ScTiGe4, (010) film, about 9 Å thick (on the ordered crystal's own axes), with Y for the outermost Sc by GGA-PBEsol → work function 4.16 eV
orthorhombic Bi₄Ti₃Sr in Fmmm, no. 69 by r²SCAN+rVV10 → states at the Fermi level 0.33 per eV per atom
amorphous Ga₁₂Ge₄₆Sb₁₁Se₃₁ by r²SCAN+rVV10 (remark: a learned potential made the glass) → harmonic heat capacity (100 K) 0.213 J/(g K), harmonic heat capacity (150 K) 0.258 J/(g K), harmonic heat capacity (200 K) 0.279 J/(g K), harmonic heat capacity (250 K) 0.290 J/(g K), harmonic heat capacity (300 K) 0.297 J/(g K), harmonic heat capacity (400 K) 0.304 J/(g K)
hexagonal PtRuMg₄Si₂ in P6̄m2, no. 187 by r²SCAN → field gradient Vzz (Ru) -6.86 ×10²¹ V/m², field gradient's asymmetry (Ru) 0.00, quadrupole coupling size (Ru) 76.3 MHz, highest NQR line (Ru) 22.9 MHz
orthorhombic Gd₂LiNaF₈ in Cmcm, no. 63 by r²SCAN → Curie Weiss temperature -0.74 K
CH7F5N4Zr in Pnma by r²SCAN+rVV10 → electron effective mass 16.00 m_e
amorphous As₁₅Se₈₅ by r²SCAN+rVV10 (remark: a learned potential made the glass) → density 4.25 g/cm³
WSi₂–Si(001) interface, with segregated Hf by r²SCAN → interface energy 1.47 J/m²
monoclinic Ti₅PtO₁₂ in P2/c, no. 13, (110)-oriented surface, on: cation by r²SCAN+U → adsorption energy of H2O on a metal or metalloid ion -2.03 eV, adsorption energy of NH3 on a metal or metalloid ion -2.70 eV, adsorption energy of H2O on a metal or metalloid ion less that of NH3 0.67 eV
PdCd2Cu2Au2 in Pm, 2 + 2 superlattice by GGA-PBEsol → computed band gap 0.00 eV
tetragonal AlGaCo₄Ti₂ in I4̄m2, no. 119 by MS-B86bl (remark: doubtful: it includes the strain energy of another functional's geometry) → energy relative to the P4/mmm order with 100% unlike pairs 101.2 meV/atom
monoclinic Zn₄Cu₂La₃ in C2/m, no. 12 by r²SCAN → elastic constant (C11) 93.2 GPa, elastic constant (C12) 52.7 GPa, elastic constant (C13) 47.1 GPa, elastic constant (C22) 99.9 GPa, elastic constant (C23) 49.3 GPa, elastic constant (C33) 77.3 GPa
Ga in Cmce by r²SCAN → elastic constant (C11) 102 GPa, elastic constant (C12) 30.0 GPa, elastic constant (C13) 48.4 GPa, elastic constant (C22) 149 GPa, elastic constant (C23) 28.2 GPa, elastic constant (C33) 113 GPa
monoclinic Ba₂CN₂ICl in Cm, no. 8 by r²SCAN+rVV10 → electrons per atom (filled shells, I 5p) 5.7, band centre from the valence band top (filled shells, I 5p) -1.31 eV, electrons per atom (filled shells, Cl 3p) 5.8, band centre from the valence band top (filled shells, Cl 3p) -1.86 eV
delta-AuSn by RPA@r²SCAN (remark: doubtful: it includes the strain energy of another functional's geometry) → formation energy -0.12 eV/atom [experiment: formation enthalpy -30.5 kJ/mol (at 273 K, by metal solution calorimetry)]
YHBrCl in R3m by r²SCAN+rVV10 → electron effective mass 1.80 m_e
cubic C (carbon) in Fd3̄m, no. 227, Ni interstitial, growth conditions most conducive to defect formation by r²SCAN with HSE06 band edges (remark: further charges may be stable) → formation energy with Fermi level at valence band top (charge +2) 13.93 eV, formation energy with Fermi level at valence band top (charge +1) 13.72 eV
monoclinic AmCs₅O₆ in C2/m, no. 12 by r²SCAN → other spins edge below the valence band top 0.93 eV, other spins edge above the conduction band bottom 0.97 eV
tetragonal Au₅La₄Ba in P4/mmm, no. 123 by r²SCAN → electrons per atom (filled shells, Ba 5p) 6.0, band centre from the Fermi level (filled shells, Ba 5p) -14.31 eV, electrons per atom (filled shells, La 5d) 2.2, band centre from the Fermi level (filled shells, La 5d) -2.44 eV, electrons per atom (filled shells, La 4f) 0.2, band centre from the Fermi level (filled shells, La 4f) -2.15 eV
trigonal SnGaBaH in P3m1, no. 156, holes by HSE06 + SOC → Seebeck coefficient at 900 K (doping 1e+18 per cm³) 344 μV/K, Seebeck coefficient at 900 K (doping 1e+19 per cm³) 288 μV/K, Seebeck coefficient at 900 K (doping 1e+20 per cm³) 155 μV/K
CaPbBi2Mn4Al2O16 in Pm by r²SCAN+U+rVV10 → exfoliation energy 41.2 meV/Å², exfoliation energy without the dispersion term 20.2 meV/Å²
hexagonal Cd₃Ni₂Zr in P6/mmm, no. 191 by GGA-PBEsol (remark: without LO-TO splitting) → highest zone-center phonon 294 cm-1
triclinic NiAsO₃ in P1, no. 1 by r²SCAN+U → formation energy -1.34 eV/atom
orthorhombic CdCa₂PSb in Cmc2₁, no. 36 by HSE → onset of strong absorption (10 per μm) 2.223 eV, reflectance at 589 nm 33.65 %, refractive index at 589 nm 3.719, extinction coefficient at 589 nm 0.387, refractive index at 193 nm 1.192, extinction coefficient at 193 nm 1.889
SrAg3Au in I4mm by r²SCAN → width of hyperbolic range 0.00 eV, mean interband ε2 from 800 to 2500 nm 31
monoclinic BiLuO₃ in C2/c, no. 15, Sn at the Bi position by HSE → transition level above valence band (+1/-1) 2.53 eV, transition level below conduction band (+1/-1) 1.57 eV
orthorhombic AlCuSeS in I2₁2₁2₁, no. 24, Se monovacancy by r²SCAN with HSE06 band edges → transition level above valence band (+2/0) 0.56 eV, transition level below conduction band (+2/0) 2.06 eV, transition level above valence band (0/-1) 1.86 eV, transition level below conduction band (0/-1) 0.77 eV, transition level above valence band (-1/-2) 2.52 eV, transition level below conduction band (-1/-2) 0.10 eV
tetragonal PtFeHf₂Sb₂ in I4̄2d, no. 122 by PET-OMat-S (machine-learned potential) → volume 20.1 Å³/atom
SrCoN3 in C2/m by r²SCAN → elastic constant (C11) 98.6 GPa, elastic constant (C12) 28.6 GPa, elastic constant (C13) 29.3 GPa, elastic constant (C22) 58.7 GPa, elastic constant (C23) 40.9 GPa, elastic constant (C33) 154 GPa
tetragonal NiYSi in P4/nmm, no. 129 by PBEsol+DMFT → largest lasting moment of a d shell in the paramagnet 0.088 μB, largest instantaneous moment of a d shell 0.994 μB, mass enhancement of the quasiparticles 1.139
AlB2-type terbium diboride by LAK → formation energy -0.53 eV/atom
Ca4Bi2Sb in I-42d by r²SCAN+rVV10 → computed band gap 0.00 eV